DFT results

r²SCAN gives ZnAgF₅ in P1̄ a minimum Ag–F interatomic distance of 1.92 Å and a minimum Zn–F interatomic distance of 1.96 Å. r2SCAN+rVV10 predicts that SnSr₂AsP in P2₁/m has a DOS effective mass md* of the conduction band of 0.46 m_e, an electron effective density of states (Nc) at room temperature of 7.9e+18 cm⁻³, a ΔE to next CB of 0.47 eV, a hole effective mass of 1.0 m_e, a density of states effective mass of holes of 1.4 m_e and an effective density of states for holes at room temperature of 3.9e+19 cm⁻³. HSE06 with spin–orbit coupling predicts that conduction electrons in Al₂Sr₃O₆ in I4/mmm has a largest ratio of power factor to scattering time at room temperature with a thermopower of at least 100 μV/K in magnitude of 3.5 ×10¹⁰ W/(m K² s). DD-RSH-CAM predicts that a lithium dopant on a magnesium site (LiMg) in Zn₂MgO₃ in Imm2 (remark: further charges may be stable) has a (0/-) CTL above the VBM of 1.87 eV and a (0/-) CTL below the CBM of 3.04 eV. MACE-MPA-0 (machine-learned potential) gives Cd2GeO4 in I-42m an elastic modulus C44 of 26.40 GPa, a Poisson's ratio (Voigt–Reuss–Hill average) of 0.363, a longitudinal sound speed in the polycrystalline material of 4.124 km s⁻¹, a transverse wave speed cT in a polycrystalline solid of 1.910 km s⁻¹ and a θD from the mean sound velocity of 249.0 K. r2SCAN+rVV10 gives Bi₂Ag₂Ca in Cmcm a colour parameter L* of 74, a CIELAB a* (+ red, − green) of 11, a CIELAB b* of 5 and a chroma (C*ab) of 12. HSE gives Sr2LaF7 in P3m1 a high-frequency dielectric constant of 2.33, a real part of the refractive index of 1.53, a birefringence of 0.018, a reflectivity below the band gap of 0.044 and an electronic polarizability αe of 10.9 Å³ per formula unit. r²SCAN predicts that ZnPd₁₂Ti₃ in P4/mmm has a mean Ti Bader volume of 9.5 Å³, a mean Pd Bader volume of 16.3 Å³ and a mean Zn Bader volume of 11.7 Å³. r²SCAN predicts that Pa3P4 in I-43d has an a-axis length of 8.292 Å. As measured, Pa3P4 (I-43d) has a = 8.242 Å (diffraction). r2SCAN+rVV10 shifted to the HSE06 gap predicts that RuLiCl₂F₄ in P4̄2₁m has an index of refraction at 589 nm for light polarized perpendicular to the c-axis of 2.67 and a c-axis refractive index at 589 nm of 2.43. HSE06 with spin–orbit coupling gives conduction electrons in GaNi₂Zr₂Sb in I4̄2d a maximum power factor per unit relaxation time (PF/τ) at room temperature of 14 ×10¹⁰ W/(m K² s), a maximum power factor per unit relaxation time (PF/τ) at 600 K of 34 ×10¹⁰ W/(m K² s) and a maximum power factor per unit relaxation time (PF/τ) at 900 K of 58 ×10¹⁰ W/(m K² s). LDA gives KAgC2 in P4/mmm (-1.5% biaxial strain in the (110) plane) a softest optical mode frequency at q = 0 (negative if unstable) of 62.24 cm⁻¹. r²SCAN gives InCuCa in Pnma a reflectivity at 450 nm of 62 %, a reflectivity at 550 nm of 63 %, a reflectivity at 633 nm of 63 % and a reflectivity at 650 nm of 62 %. r²SCAN predicts that vacancy-mediated zinc diffusion on the tantalum sublattice in WC-type TaN has an energy barrier for migration within the (0 0 1) plane of 3.06 eV, a highest TS energy among impurity hops of 1.00 eV and an upper limit of the migration energy for three-dimensional diffusion of 4.50 eV. r²SCAN gives Cu₂Pd₂Ti₃As₄ in Pm a DOS at the Fermi level of 0.47 per eV per atom. r²SCAN gives Hf2TiAgN in P4/mmm a real dielectric function ε1(633 nm) of 4.0 and an imaginary part of the dielectric function at 633 nm of 19.